First-principles data

Compound	Symmetry	Case	Functional	Remark	Result	observed
Li4Ag4Al	I4/mmm	-	DFT (r2SCAN)	-	unscreened Drude plasma energy 6.12 eV; minimum unscreened plasma energy over polarizations 5.98 eV; ħω of the lowest plasmon 8.66 eV; −ε1/ε2 at 633 nm 2.0; solar absorptance at zero transmittance 20 %; T_vis of a 10 nm film 39 %	-
La6WO12	R-3	point defect V_W	r2SCAN with HSE06 band edges	-	number of unpaired electrons in the +4 charge state 0.00; number of unpaired electrons in the +3 charge state 1; number of unpaired electrons in the +2 charge state 0.00; number of unpaired electrons in the -1 charge state 1; number of unpaired electrons in the -2 charge state 0.00; number of unpaired electrons in the -3 charge state 1	-
RbAmCl6	C2/m	-	r2SCAN+rVV10 shifted to the HSE06 gap	-	589 nm refractive index for polarization 36° off the c-axis 2.56; RI at 589 nm (vibration direction 52° from a) 2.84; nb(589 nm) 2.86	-
W5Mo6Cr	Immm	-	DFT (r2SCAN)	-	total magnetic moment per atom 0.02 μB/atom	-
garnet-type Na3Ga3Te2O12	-	-	DFT (r2SCAN)	-	n(Te 5p) per atom summed over filled states 1.2; mean energy of the filled tellurium 5p states measured from the valence band edge -5.21 eV; n(O 2p) per atom summed over filled states 5.0; mean energy of the filled oxygen 2p states measured from the valence band edge -2.04 eV	-
Ag2ScInS4	I-4	-	DFT-PBEsol	-	mean clamped-ion dielectric constant 7.161; long-wavelength index of refraction (isotropic average) 2.676	-
InP/InxAl1−xAs (x = 0.9375) heterostructure (substrate: InP(001))	-	-	HSE06 + spin-orbit coupling	-	CBM of In0.9375Al0.0625As relative to InP -0.383 eV; VBM of InP relative to In0.9375Al0.0625As -0.537 eV; calculated band gap Eg of InP 1.384 eV; calculated band gap Eg of In0.9375Al0.0625As 0.465 eV	-
Na2Sc2VO6	C2/m	-	r2SCAN+U	-	volume per atom 12.2 Å^3/atom	-
RbNaZn2P2	P4mm	-	DFT (r2SCAN)	-	wavenumber of the lowest-lying optical phonon at the Brillouin zone centre (negative if imaginary) 76.37 cm^-1	-
CoNi4Fe3	I4/mmm	on the lattice of CoPt4Fe3	DFT (r2SCAN)	doubtful: the cells may be in different spin or electronic states, so their differences needn't come from the stated change	DOS within ~0.4 eV of EF 0.825 states/eV per atom; spin polarization ratio near the Fermi energy -57.97 %	-
CoAl	R-3m	-	DFT (r2SCAN)	-	second-order elastic constant C33 419.2 GPa; second-order elastic constant C44 129.3 GPa; Poisson's ratio (Voigt–Reuss–Hill average) 0.215; aggregate compressional wave velocity VP 7.806 km s⁻¹; transverse wave speed cT in a polycrystalline solid 4.706 km s⁻¹; elastic-constant Debye temperature TD 691.9 K	CoAl (Pm-3m): Debye temperature 630 K (calorimetric, adiabatic low-temperature calorimetry)
Ag2CdVTe4	I-42m	-1% uniaxial strain along [001]	DFT (r2SCAN)	without LO-TO splitting	highest optical phonon frequency at Γ 262 cm^-1	-
CuCdAlTe3	I-42d	-	r2SCAN+rVV10	-	crystallographic density Dx 5.52 g/cm3; energy above the convex hull of competing phases 13 meV per atom; E_coh 3.21 eV/atom	-
Cs8H5F3	R-3m	-	r2SCAN+rVV10	-	ΔHf -1.27 eV/atom	-
Mo3Sn/a-ZrO2	-	-	r2SCAN with HSE06 band edges	a learned potential made the glass; doubtful	p-type Schottky barrier height 3.74 eV	-
PuFeZn2H8	P-3m1	-	DFT (r2SCAN)	-	Fe–H nearest-neighbor distance 1.56 angstrom; Zn–H nearest-neighbor distance 1.80 angstrom; Pu–H nearest-neighbor distance 2.43 angstrom	-
RbCa2NpBr8	P2/m	-	r2SCAN+U	-	energy separation between the spin-up and spin-down valence band maxima 0.95 eV; energy of the other spin channel's band edge above the conduction band minimum 0.80 eV	-
CaV2O5	Pmmn	-	hybrid DFT (HSE06)	-	Λ at κ_cum/κL = 0.5 (HSE06 phonon BTE, 300 K) 10.0 nm; relative contribution of four-phonon processes to the scattering of heat-carrying modes at 300 K, from the Boltzmann transport equation with HSE06 8.8 %; fraction of bulk lattice thermal conductivity retained at a grain size of 50 nm at 300 K (HSE06) 72.7 %	-
Cs3Tl2Br7	I4/mmm	-	r2SCAN+rVV10	-	orbital-resolved DOS at EF for Tl 6s (eV⁻¹ per Tl atom) 0.41; orbital-resolved DOS at EF for Tl 6p (eV⁻¹ per Tl atom) 0.056; orbital-resolved DOS at EF for Br 4p (eV⁻¹ per Br atom) 0.17	-
tetragonal AlInAs2(100) [zincblende (110)] with a tetragonal AlGaAs2(112) [zincblende (110)] overlayer, coincidence cell 4	-	-	hybrid DFT (HSE06)	not checked against measurements	VBM of AlGaAs2 relative to AlInAs2 -0.19 eV; CBM of AlGaAs2 relative to AlInAs2 0.16 eV	-
BaCa2S3	P-3m1	holes	HSE06 + spin-orbit coupling	-	(PF/τ)_max (900 K) 40 ×10¹⁰ W/(m K² s)	-
Au5ZnBi	P4/mmm	-	DFT (r2SCAN)	-	first-neighbor distance r(Au–Au) 2.82 angstrom; Au–Zn nearest-neighbor distance 2.82 angstrom; Au–Bi nearest-neighbor distance 3.05 angstrom	-
(110)-oriented Rh2ZnB surface	Cmcm	13.9 Å film	DFT (r2SCAN)	-	γ_surf 2.15 J/m^2	-
BaScS2F	P4/mmm	holes in the valence band	HSE06 + spin-orbit coupling	-	(PF/τ)_max (300 K) 4.9 ×10¹⁰ W/(m K² s); (PF/τ)_max (600 K) 20 ×10¹⁰ W/(m K² s); (PF/τ)_max (900 K) 43 ×10¹⁰ W/(m K² s)	-